DFT results

a Pourbaix diagram (r2SCAN, with tabulated energies of ions and oxides) run on Sc4Hf3O12 (P-1), pH: 7 finished: Gibbs free energy relative to the stable Pourbaix phases at 1.23 V and pH 7 = 0.01 eV/atom, mole fraction of constituent elements other than O and H leached or evolved as gas at 1.23 V, pH 7 = 0.00 %, volume ratio of oxygen-containing solid products to the parent phase at pH 7 and 1.23 V = 1.0